What is the first electron affinity of phosphorus? It is 0.75 eV.

What is the first electron affinity of aluminum? It is 0.43 eV.

What is the first electron affinity of cadmium? It is zero or negative, since the atom doesn't bind an extra electron.

What is the first electron affinity of lanthanum? It is 0.56 eV.

In the gas phase, copper has a first electron affinity of 1.24 eV as a free atom.

The first electron affinity of cesium is 0.47 eV.